First-principles data

r2SCAN run on orthorhombic ZrSnSb [Fddd, #70] finished: V/N = 24.8 Å3/atom
HSE06+D3 run on cubic CuAt [F-43m, #216] finished: V/N = 29.3 Å3/atom
r²SCAN+U run on CsBa2Cr2F11 [I4/mmm] finished: V/N = 17.2 Å3/atom; vs expt.: volume 17.24 Å³/atom (293 K, diffraction)
r²SCAN+rVV10 run on tetragonal KN3 [I4/mcm] finished: V/N = 15.8 Å3/atom; vs expt.: volume 16.62 Å³/atom (diffraction)
r2SCAN run on hexagonal Ba3HfTa2S9 [P6_3/mmc, #194] finished: V/N = 24.1 Å3/atom
r2SCAN run on monoclinic Ca2MgPd2 [C2/c, #15] finished: V/N = 22.8 Å3/atom
MACE-MPA-0 (machine-learned potential) run on monoclinic Nb4CN3 [P2/m, #10] finished: V/N = 10.9 Å3/atom
HSE06 run on tetragonal YAu3Ge [P4mm, #99] finished: V/N = 20.4 Å3/atom
r2SCAN run on orthorhombic Zr2Bi [Cmcm, #63] finished: V/N = 23.3 Å3/atom
r2SCAN run on m = 4 monophosphate tungsten bronze W2O4(PO4) finished: V/N = 13.9 Å3/atom; vs expt.: volume 13.69 Å³/atom (diffraction)
r2SCAN run on monoclinic Tl2Pu3TeO12 [C2, #5] finished: V/N = 18.2 Å3/atom
r2SCAN run on orthorhombic SrAg2SiSe4 [I222, #23] finished: V/N = 25.2 Å3/atom